First-principles data

With GGA-PBEsol, we obtain for ReFeTi2 [P4/mmm] an isotropically averaged linear thermal expansion coefficient (TEC) at 300 K of 6.688 ×10⁻⁶ K⁻¹, a Grüneisen γ(300 K) of 1.601, a heat capacity at 300 K under constant pressure of 93.48 J/(mol K) and an absolute entropy at 298.15 K of 109.04 J/(mol K).
Calculations on CdZnSe2 [R3m] with PET-OMAD-S (machine-learned potential) yield a softest optical mode frequency at q = 0 (negative if unstable) of 42.45 cm⁻¹, an isotropically averaged linear thermal expansion coefficient (TEC) at 300 K of 6.081 ×10⁻⁶ K⁻¹, a Grüneisen γ(300 K) of 0.638, a heat capacity at 300 K under constant pressure of 95.92 J/(mol K) and an absolute entropy at 298.15 K of 158.36 J/(mol K).
With GGA-PBE, we obtain for diamond cubic Si [Fd-3m] (at 8 GPa) a Grüneisen γ(300 K) of 0.124, a heat capacity at 300 K under constant pressure of 19.39 J/(mol K) and an absolute entropy at 298.15 K of 19.03 J/(mol K). In experiments on Si (Fd-3m) at ambient pressure, the Grüneisen parameter is 0.44 (single crystal, 300 K). In experiments on Si (cubic, Fd-3m) at ambient pressure, the heat capacity is 19.7 J/(mol K) (300 K). In experiments on Si (diamond, Fd-3m) at ambient pressure, the standard entropy is 18.8 J/(mol K) (298 K).
With PBEsol, harmonic, at constant volume, we obtain for NiTiB [Cmcm] a vibrational heat capacity at 298 K from PBEsol harmonic phonon calculations of 57.6 J/(mol K).
With GGA-PBEsol, we obtain for B1 LaSb an isotropically averaged linear thermal expansion coefficient (TEC) at 300 K of 10.53 ×10⁻⁶ K⁻¹, a Grüneisen γ(300 K) of 1.501, a heat capacity at 300 K under constant pressure of 49.68 J/(mol K) and an absolute entropy at 298.15 K of 86.16 J/(mol K).
Calculations on fcc Ca [Fm-3m] with GGA-PBEsol yield an isotropically averaged linear thermal expansion coefficient (TEC) at 300 K of 20.03 ×10⁻⁶ K⁻¹, a Grüneisen γ(300 K) of 1.051, a heat capacity at 300 K under constant pressure of 25.60 J/(mol K) and an absolute entropy at 298.15 K of 42.19 J/(mol K). In the lab, it shows a linear thermal expansion coefficient of 22.5 10⁻⁶/K (298 K), a Grüneisen parameter of 1.1 (298 K, approximate), a heat capacity of 25.94 J/(mol K) (300 K) and a standard entropy of 41.42 J/(mol K) (α, 298.15 K).
Calculations on geikielite (TiMgO3) with GGA-PBEsol yield an isotropically averaged linear thermal expansion coefficient (TEC) at 300 K of 8.052 ×10⁻⁶ K⁻¹, a Grüneisen γ(300 K) of 1.389, a heat capacity at 300 K under constant pressure of 92.90 J/(mol K) and an absolute entropy at 298.15 K of 75.10 J/(mol K). As measured, it has a linear thermal expansion coefficient of 9.2 10⁻⁶/K (313 to 673 K, commercial dielectric ceramic grade), a heat capacity of 91.9 J/(mol K) (geikielite, 298.15 K) and a standard entropy of 74.65 J/(mol K) (298.15 K, adiabatic calorimetry).
Calculations on w-BN [P63mc] with GGA-PBEsol yield an absolute entropy at 298.15 K of 6.814 J/(mol K). Measurements on BN (α, hexagonal, P63/mmc) find a standard entropy of 15 J/(mol K).